DFT results

| Compound | Space group | Case | Theory | Remark | Result | measured |
|---|---|---|---|---|---|---|
| Rb₂Ag₂HfTe₄ | C2/m | - | GGA-PBEsol | - | cell volume per atom 31 Å³/atom | - |
| MgAlInHfO₆ | R3 | - | HSE | - | density 6.682 g/cm³; average nearest-neighbor distance 1.979 Å; a 5.188 Å; lattice parameter c 14.09 Å; average distance from the Hf site to its 6 nearest neighbors 2.075 Å | - |
| Ca2CN2H2 | P-3m1 | on the lattice of Sr2CN2H2 | r²SCAN | - | conduction-band effective mass 0.99 m_e | - |
| HgBeSe₂ | I4̄2d | - | r²SCAN | signs depend on the cell's orientation | r63 -11.6 pm/V; r41 -5.20 pm/V | - |
| Ba₃Sn₂Sb₄ | C2/m | - | HSE | - | calculated energy gap 0.0 eV | - |
| MgCdZn₄O₆ | P3 | - | evGW@r2SCAN | - | calculated smallest direct gap 3.293 eV | - |
| Zr₆RhNi | Pm3̄ | - | MACE-MPA-0 (machine-learned potential) | - | compression modulus 109 GPa | - |
| theta-TaN | P-6m2 | interstitial N | r²SCAN | - | single-atom nitrogen binding energy in the host -4.14 eV; ΔV_rel(N_i) 11.8 Å³; total magnetic moment of the cell with one extra N atom relative to the pristine cell 0.00 μB | - |
| ZrTi2TaN4 | P2/m | - | r²SCAN | - | DOS at the Fermi level (SOC included) 0.41 per eV per atom; cohesive energy Ec including the spin-orbit interaction 6.88 eV atom⁻¹ | - |
| Ba₂LaInS₅ | Cmc2₁ | - | r2SCAN+rVV10 | - | calculated energy gap 2.0 eV | - |
| V₃S₄ | C2/m | T/K = 300 | r²SCAN | - | cubic anharmonic force as a percentage of the harmonic force at classical thermal displacements 16; percentage contribution of four-phonon processes to the scattering of heat-carrying phonons 4; percentage of lattice thermal conductivity from wave-like tunnelling 1 | - |
| CaScAu₄ | P4/mmm | - | TM | - | DOS near EF (about ±0.2 eV) 0.466 states/eV per atom | - |
| 3R-GaSe | - | - | HSE | - | calculated direct band gap 1.86 eV | band gap 2.0 eV |
| Mg₆In₂Al | C2/c | - | r²SCAN | - | closest Mg–Mg contact distance 2.96 Å; shortest Mg–Al bond length 2.98 Å; shortest Mg–In bond length 3.08 Å | - |
| CaYAlO₄ | I4mm | - | an estimate of Ce³⁺'s light (r2SCAN+U ΔSCF and a learned potential's force constants) | - | estimated ΔE_Stokes(Ce³⁺) 0.48 eV; estimated PL linewidth of each Ce(III) doublet component at T = 300 K 293 meV | - |
| Hf₂(CN₂)N₂ | P3̄m1 | - | r²SCAN | - | BTE-calculated LTC along the a axis at 300 K using r2SCAN 3.76 W/m·K; lattice thermal conductivity along the b axis at 300 K (BTE, r2SCAN) 3.76 W/m·K; lattice thermal conductivity κL in the c direction at 300 K from the phonon BTE with the r2SCAN functional 2.95 W/m·K; phonon MFP at 50% of cumulative κL at 300 K from the Boltzmann transport equation with r2SCAN 8.7 nm; directionally averaged lattice thermal conductivity κl at 300 K for a monoisotopic composition (Peierls–Boltzmann equation, r2SCAN) 3.50 W/m·K; Γ_4ph/Γ_total of heat-carrying phonons at 300 K (r2SCAN, BTE) 23.4 % | - |
| Re₄CoNiSn₆ | Immm | - | r²SCAN | - | average distance between Ni and its 10 nearest neighbours 2.716 Å | - |
| Li₅HCl₄ | I4/mmm | - | PBE0 | - | calculated smallest direct gap 6.569 eV | - |
| tetragonal TeO₂(100) covered by monoclinic Te₂O₅(100) | - | - | r2SCAN+rVV10 with HSE06 band edges | - | valence band offset (Te₂O₅ relative to TeO₂) -1.02 eV; conduction band offset (Te₂O₅ relative to TeO₂) -1.81 eV | - |
| KV2(PO4)3 | Cc | - | r2SCAN+U | - | conduction-band density-of-states effective mass 5.1 m_e; effective density of states at the conduction band edge at 300 K 2.9e+20 cm⁻³; energy of the next same-spin conduction band above the lowest conduction band 0.00 eV; separation between the spin-up and spin-down conduction band minima 0.86 eV; hole effective mass 16 m_e; density of states effective mass of holes 8.9 m_e | - |
| SrLaPt₂ | Amm2 | (100)-oriented surface, terminated by half a layer of SrPt, with LaPt beneath | r²SCAN | - | surface relaxation Δz of the outer Sr atoms (relative to the slab center, outward positive) -0.02 Å; surface relaxation Δz of the outer Pt atoms (relative to the slab center, outward positive) -0.36 Å | - |
| C40 TaSi₂ | P6₄22 | - | r²SCAN | metallic, and in good metals electrons carry most of the heat | carrier thermal conductivity at 300 K according to the Wiedemann–Franz law 25 W/m·K; bulk/shear modulus ratio 1.25; longitudinal sound velocity 6.67 km/s; S-wave velocity VS 4.14 km/s; average elastic wave velocity vm 4.57 km/s; characteristic Debye temperature Θ 559 K; κL,min 1.4 W/m·K | Debye temperature 552 K (from elastic constants by resonant ultrasound spectroscopy) |
| Y₂FePt₄Si₃ | P4̄m2 | - | r²SCAN | - | average Bader charge of Y 1.83 e; average Bader charge of Fe 0.58 e; average Bader charge of Pt -1.72 e; average Bader charge of Si 0.88 e | - |
| C₇H₆K₃N₃O₄PbS₃ | P2₁/m | - | r2SCAN+rVV10 | - | conduction-band effective mass 1.50 m_e | - |
| ZrCoRhZn | F4̄3m | - | r²SCAN | - | shear modulus G 58.4 GPa; Young modulus 156 GPa; Poisson coefficient 0.33; density 9.00 g/cm³; bulk modulus (K) 157 GPa; AU 0.83 | - |
| a-Bi₂O₃-Nb₂O₅-Al₂O₃ (molar ratio 63:25:12) | - | - | r2SCAN+rVV10 | a learned potential made the glass | κ_min (Cahill-Pohl, 300 K) 0.56 W/m·K; Cahill-Pohl minimum thermal conductivity at high temperature 0.59 W/m·K; compressional wave velocity 3.14 km/s; transverse elastic wave velocity 1.77 km/s | - |
| Nb₂P₃ | P6̄m2 | - | r2SCAN+SOC | - | DOS near EF (about ±0.2 eV) 0.707 states/eV per atom | - |
| La4PdSn | P21/m | 119Sn Mössbauer spectrum | r²SCAN | - | Sn isomer shift δ (vs. CaSnO₃ or SnO₂) 1.83 mm/s | - |
| K4MgF6 | R-3c | - | HSE | - | calculated direct band gap 8.34 eV; calculated energy gap including spin-orbit interaction 8.33 eV | - |
| Sr6SnSi2 | Immm | - | r²SCAN | - | average Bader charge of Sr 1.19 e; average Bader charge of Sn -2.30 e; average Bader charge of Si -2.05 e | - |
| R-3m CaCN2(11-20) on I41/amd GdVO4(100) | - | - | r2SCAN+rVV10 | - | work of separation 0.83 J/m^2; shortest interatomic distance across the interface 2.34 Å; interface dipole Δ -0.83 eV | - |
| Ag₂GeTe₃ | Cmc2₁ | n-type conduction | r2SCAN + spin-orbit coupling | The undoped crystal's own electrons and holes change the coefficient by 10 μV/K or more up to 10¹⁹ per cm³ at 600 K and up to 10²⁰ at 900 K, and the second set's often at heavier doping and lower temperature too. Those values hang on the gap, and on giving electrons and holes the same relaxation time. r2SCAN usually makes a gap too narrow. HSE06 gives these bands a gap of 0.44 eV | 900 K Seebeck coefficient when doped to 1e+18 carriers per cubic centimeter -9 uV/K; 900 K Seebeck coefficient when doped to 1e+19 carriers per cubic centimeter -46 uV/K; 900 K Seebeck coefficient when doped to 1e+20 carriers per cubic centimeter -200 uV/K; 900 K Seebeck coefficient when doped to 1e+21 carriers per cubic centimeter -107 uV/K | - |